inverse perovskite Sc3AlC | SevenNet-l3i5 (machine-learned potential) | mean atomic volume 18.4 Å³/atom
Nowotny–Juza LiZnAs | LDA | mean atomic volume 16.3 Å³/atom
WMoIrCu (space group Pmm2) | PBEsol | mean atomic volume 14.1 Å³/atom
rock-salt LuS | PBEsol | mean atomic volume 18.7 Å³/atom; vs lab value: volume = 19.21 Å³/atom (diffraction)